Calculated properties

Calculations on ordered Ge0.25Si0.75O2 in P3_221 with r²SCAN yield a bulk modulus of 42 GPa.
Calculations on Mg5Pt6Sn in Cmmm with r²SCAN yield a bulk modulus of 144 GPa.
With PET-OMat-S (machine-learned potential), we obtain for C40 NbSi2 in P6_222 a bulk modulus of 171 GPa. When it is measured, the bulk modulus is 191.5 GPa (single crystal, resonant ultrasound spectroscopy).
Calculations on PbCd3Se3S in Cm with PET-MAD-S 1.6 (machine-learned potential) yield a bulk modulus of 33 GPa.
Calculations on MgNi2O3 in C2/m with r²SCAN yield a bulk modulus of 199 GPa.
With r²SCAN, we obtain for ZnAlAsSe in R3m a bulk modulus of 70 GPa.
With r²SCAN, we obtain for Ca6Pd2Si in P-62m a bulk modulus of 40 GPa.
Calculations on Y4P4TeSe3 in Cm with PET-MAD-S 1.6 (machine-learned potential) yield a bulk modulus of 74 GPa.
With r2SCAN+U, we obtain for BaV8O16 in P-1 a bulk modulus of 143 GPa.
With GGA-PBE, we obtain for Bi2Ga4O9 in Pbam a bulk modulus of 86 GPa. Experiment gives it a bulk modulus of 102 GPa (synchrotron powder XRD in diamond anvil cell).
With r²SCAN, we obtain for V4WMn3 in P4/mmm a bulk modulus of 117 GPa.
With r²SCAN, we obtain for Sr2Zn3AlSn4 in P-4m2 a bulk modulus of 53 GPa.
Calculations on LaAuGa3 in I4mm with r²SCAN yield a bulk modulus of 89 GPa.
With r²SCAN, we obtain for TiSnGeO6 in P-31c a bulk modulus of 224 GPa.
With r2SCAN+rVV10, we obtain for Ba5Sb2OSe in P4/mmm a bulk modulus of 38 GPa.
With r2SCAN+rVV10, we obtain for Tl5Ag4Te4 in C2/m a bulk modulus of 28 GPa.